Simulation summary

At the DFT-LDA level, orthorhombic Ag₂GeS₂Te (Cmc2₁) shows a calculated E_g (direct) of 0.331 eV. According to HISS, orthorhombic Cd₇S₃Te₄ (Imm2) has a calculated E_g (direct) of 1.350 eV. At the DD-RSH-CAM level, monoclinic Sc₂LaH₃At₆ (Cm) shows a calculated E_g (direct) of 3.346 eV. According to GGA-PBEsol, tetragonal ordered MgSe₀.₅Te₀.₅ (I-42d) ((001) in-plane biaxial strain of +2.4%) has a calculated E_g (direct) of 2.121 eV. According to HISS, monoclinic ordered Sr₀.₂Ca₀.₈O (C2/m) has a calculated E_g (direct) of 6.338 eV. According to r²SCAN, tetragonal ordered In₀.₆Al₀.₄P (I-4m2) ((001) in-plane biaxial strain of -1%) has a calculated E_g (direct) of 1.672 eV. Experimentally, In0.6Al0.4P (alloy, P63mc) has a band gap of 2.23 eV (nanostructure, 300 K, photoluminescence). According to rSCAN, trigonal Ca₂SrO₃ (P-3m1) (at a pressure of 2 GPa) has a calculated E_g (direct) of 4.250 eV. At the GGA-PBEsol level, tetragonal ZnMg₂O₃ (I4/mmm) (+1.2% uniaxial deformation along [110]) shows a calculated E_g (direct) of 3.264 eV.